First-principles data

amorphous hafnium aluminum zirconium oxynitride (Al/(Hf+Al+Zr) = 0.29, Zr/(Hf+Al+Zr) = 0.22, N/(N+O) = 0.45); r2SCAN+rVV10 (remark: a learned potential made the glass); amorphous limit of thermal conductivity (Cahill–Pohl) at 300 K 1.0 W/m-K; Cahill–Pohl κ_min(T → ∞) 1.2 W/m-K; vL 5.48 km/s; shear sound velocity 2.88 km/s
triclinic K2NiPd3F12 (P1); r2SCAN+U; 3p orbital population per K atom (occupied states) 6.0; occupied K 3p band centre relative to the VBM -12.61 eV; 3d orbital population per Ni atom (occupied states) 8.1; occupied Ni 3d band centre relative to the VBM -3.15 eV; 4d orbital population per Pd atom (occupied states) 8.0; occupied Pd 4d band centre relative to the VBM -2.97 eV
rhombohedral Cs2CaTa6Cl18 (R-3); r2SCAN; Fröhlich electron-phonon coupling parameter for holes 5.19; binding energy of the hole polaron 125 meV; average LO phonon energy 22 meV
Li3CeTh2Te6 (C2/m); r2SCAN+rVV10; DOS at the Fermi level (SOC included) 0.72 per eV per atom
wurtzite-stannite CZTS; PBEsol; E_f -0.48 eV per atom; vs measured: Cu2ZnSnS4 (I-4): formation enthalpy -467.6 kJ/mol
cubic dititanium carbide (Fd-3m); r2SCAN; 3d orbital population per Ti atom (occupied states) 2.8; centroid of the occupied Ti 3d PDOS (EF = 0) -2.07 eV; 2p orbital population per C atom (occupied states) 3.4; centroid of the occupied C 2p PDOS (EF = 0) -3.58 eV
trigonal TiPt4Se5Te5 (P3m1); rVV10; cell parameter a 3.945 Å; c 27.45 Å
wurtz-kesterite Li2ZnSnS4; HSE06; lattice thermal conductivity (LTC) along the highest-LTC direction, HSE06-BTE, 300 K 8.86 W/m-K
tetragonal NaCoAs (P4/nmm), double counting: fixed, bands: pbesol, kelvin: 600; PBEsol+DMFT at 600 K with a fixed double counting; magnetic-ion PDOS normalized to the total DOS at the poorer DMFT gap edge (0 when the gap is absent or determined by a wide band) 0.00 %
triclinic MnNb3(PO4)6 (P1); HSE06; calculated direct band gap 3.05 eV
gamma-molybdenum monocarbide (P-6m2), aluminum dopant on a molybdenum site (Al_Mo), 1 out of 18; PBEsol; energy of substitution 2.88 eV
NiAs-type TiSe (P63/mmc), +1% biaxial strain in the (11-20) plane; PBEsol (remark: without LO-TO splitting); highest phonon wavenumber at q = 0 (without LO–TO splitting) 264 cm-1
tetragonal germania (I-4m2), evaluated at temperature T = 300 K; r2SCAN; constant-volume volumetric heat capacity ρc_v 1.69 MJ/(m³ K)
monoclinic BaAgNiF6 (C2); GW (G0W0 from r2SCAN); QP renormalization factor Z_VBM 0.53; quasiparticle weight at the conduction band minimum 0.65
half-Heusler ZrCoBi, uniaxial strain ε = -2% along [110]; PBEsol+DMFT; largest screened d-shell local moment in the paramagnetic phase 0.000 Bohr magnetons; largest instantaneous d-shell magnetic moment 1.353 Bohr magnetons
orthorhombic RbLaZnSe3 (Cmcm); r2SCAN+rVV10; E_f -1.65 eV per atom